DFT results

compound & space group & system & theory & result & experiment \\
\hline
antiperovskite SnFe$_{3}$C & - & - & r²SCAN & calculated density 8.17 g/cm^3; formation energy ΔE$_{cp}$ relative to the most competing phases 171 meV/atom; cohesive energy (E$_{coh}$) 4.80 eV per atom; density of states at the Fermi energy 0.42 per eV per atom & - \\
hexagonal Cu$_{2}$La & #191 & +1.6% uniaxial strain along [0001] & r²SCAN & atomic volume 21 Å^3/atom & unstrained Cu2La (P6/mmm): volume 20.76 Å³/atom (diffraction) \\
LiMnGeF7 & C2 & - & HSE & theoretical E$_{g}$^dir 4.91 eV & - \\
rhombohedral TlHg$_{2}$Au$_{4}$ & #166 & - & PBEsol, fully quasi-harmonic & PBEsol orientation-averaged coefficient of linear thermal expansion α at 300 K in the full quasiharmonic approximation 35.5 ppm/K & - \\
Cu2MgSiTe4 & I-42m & - & DD-r²SCANH with spin-orbit coupling & difference between the lowest direct and fundamental band gaps (E$_{dir}$ − E$_{g}$) in DD-r2SCANH 0.11 eV & - \\
tetragonal HfSiS & #129 & - & r²SCAN & heat of formation -1.3 eV per atom & - \\
rhombohedral SnLi$_{8}$As & #166 & - & GGA-PBE & calculated density 2.49 g/cm^3; cohesive energy (E$_{coh}$) 2.30 eV per atom; density of states at the Fermi energy 0.31 per eV per atom & - \\
CaZrO3 & R3c & - & HSE & theoretical E$_{g}$^dir 6.18 eV & - \\